orthorhombic BaFe₂S₃ [Amm2]
functional: r2SCAN
crystal density: 4.25 g/cm³
cohesive energy of the solid: 4.61 eV atom⁻¹

Ga₂₀In₁₆N₃₆:Cd (thickness 800 nm, background doping 4e17 cm⁻³)
functional: VASP (PBE+U)
log₁₀ of the SRH-limited carrier lifetime: -5.95 s

orthorhombic Lu₃O₄Cl [Cmcm]
functional: HSE06
theoretical minimum direct band gap: 5.63 eV

orthorhombic MnFe₃ [Cmmm]
functional: RPBE
total magnetic moment per atom: 1.85 Bohr magnetons per atom

Fe3Ge [Pm-3m]
functional: PBE
heat of formation: -0.09 eV atom⁻¹

hexagonal ScZr₂Ni₉ [P6₃/mmc]
functional: r2SCAN
total magnetic moment per atom: 0.00 Bohr magnetons per atom

tetragonal WGeTi [I4mm]
functional: PBEsol
resistivity ρ at 300 K: 41.7 μΩ cm

Sb₂Se₂Te, 2D slab, under an in-plane biaxial strain of +1.5%
functional: PBE
lowest optical-branch frequency at the BZ center (negative for an imaginary mode): 50.37 cm-1

Gd3FeO6 [Cmc21]
functional: PBE
heat of formation: -2.93 eV atom⁻¹

cubic LaYAg₂ [Fm3̄m]
functional: r2SCAN
resistivity ρ at 300 K: 29.2 μΩ cm

orthorhombic Tl₃FeF₅ [Cmcm]
functional: r²SCAN+U
crystal density: 7.18 g/cm³
formation energy ΔE_cp relative to the most competing phases: 81 meV per atom

hexagonal cesium cobalt trichloride [P6₃/mmc], double counting: following, kelvin: 600
functional: PBEsol+DMFT at 600 K
share of the density of states projected onto magnetic ions at the poorer edge of that gap: 78 %

orthorhombic CsRbCuP [Amm2]
functional: PBE
heat of formation: -0.28 eV atom⁻¹

cubic potassium sulphide [Fm3̄m]
functional: PBE
theoretical lowest direct bandgap: 2.524 eV

orthorhombic AlSi₃C₃N [C222₁]
functional: r²SCAN+D4
total magnetic moment per atom: 0.00 Bohr magnetons per atom

Zr [Fm-3m]
functional: PBEsol
crystal density: 6.811 g/cm³
mean distance to the closest neighbouring atom: 3.157 Å
a: 4.464 Å
⟨d⟩ from the Zr site to its 12 NNs: 3.157 Å
observed: Zr (hexagonal, P63/mmc): density = 6.52 g/cm³ (single crystal, 298 K)

rhombohedral PbSnSeTe [R3m]
functional: PBEsol
heat of formation: -0.40 eV atom⁻¹

monoclinic silver plumbite [C2/c]
functional: r2SCAN
crystal density: 8.55 g/cm³
formation energy ΔE_cp relative to the most competing phases: -11 meV per atom
cohesive energy of the solid: 3.48 eV atom⁻¹

trigonal PdPbGe₇As [P3m1]
functional: r²SCAN+rVV10
theoretical E_g: 0.00 eV

copper, +0.8% (001) biaxial strain
functional: RPBE
mean atomic volume: 12.5 Å³ per atom
observed: unstrained Cu (Fm-3m): volume = 11.81 Å³/atom (diffraction)

tetragonal Li₃AsSe₄ [I4̄2m]
functional: r2SCAN
heat of formation: -0.83 eV atom⁻¹

NaAcS2 [P3m1]
functional: HSE06
theoretical minimum direct band gap: 3.78 eV

orthorhombic trisodium phosphate [Pmn2₁], compare: structure
functional: PBEsol
volume V from the PBE functional revised for solids (PBEsol): 13.69 Å³ per atom
PBEsol formation energy: -2.215 eV atom⁻¹
observed: Na3PO4 (P-421c): formation enthalpy = -1917.4 kJ/mol, or -2.4841 eV/atom (298 K)

trigonal ScZn₂Ga₃ [P3̄m1]
functional: r²SCAN, for the best-conducting or the mean polarisation
lowest plasmon resonance energy (max-conductivity or avg. polarization): 14.15 eV

rhombohedral strontium uranate [R3̄m]
functional: r²SCAN+rVV10
total magnetic moment per atom: 0.00 Bohr magnetons per atom

tetragonal Ru₂TiSb [I4/mmm]
functional: r2SCAN
crystal density: 10.05 g/cm³
cohesive energy of the solid: 5.45 eV atom⁻¹
density of states at the Fermi level: 0.40 per eV per atom

trigonal HfZr₂N₃ [P3̄m1]
functional: PBEsol
DOS within ~0.2 eV of E_F: 0.304 states/eV per atom
G_H: 164.7 GPa
E_Hill: 411.4 GPa
second-order elastic constant C11: 483.3 GPa
second-order elastic constant C12: 149.9 GPa
second-order elastic constant C13: 187.7 GPa

rhombohedral ordered NaBr₀.₄Cl₀.₆ [R3̄m]
functional: r2SCAN
theoretical minimum direct band gap: 5.02 eV

SrHgC4 [P6/mmm]
functional: r²SCAN+rVV10
spectral width of the hyperbolic region: 0.00 eV
chroma C*: 9
CIELAB lightness: 70
a* (CIE 1976 L*a*b*): -7
b* value: -6
smallest principal value of ħω_p: 1.73 eV

Pb2InSbO6 [R3]
functional: an optimally tuned hybrid (PBE-based)
tuned short-range exact-exchange mixing parameter: 20.3 %
spread Ω of the Wannier function used in the optimal tuning: 1.28 Å²

cubic K₃HTe [Pm3̄m]
functional: vdW-DF3-opt2
mean atomic volume: 29.4 Å³ per atom

Zr₂CSe MAX phase [P6₃/mmc]
functional: r2SCAN
ρ_ph(300 K) along the best-conducting direction (r2SCAN): 15.24 μΩ cm
resistivity anisotropy ρ_max/ρ_min (r2SCAN): 1.96
phonon-limited resistivity at 77 K from the Ziman formula (r2SCAN): 1.66 μΩ cm
temperature coefficient of the phonon-limited resistivity at 300 K in r2SCAN: 0.429 % per K
τ_Drude (300 K, r2SCAN): 30.6 fs
Drude plasma frequency calculated with r2SCAN: 2.96 eV